Simulation summary

1. CuAl2-type FeGe2: HSE06+D3 local spin moment on Fe 2.52 Bohr magnetons [experiment: ordered moment 1.2 μB (tetragonal Al2Cu type, for Fe)]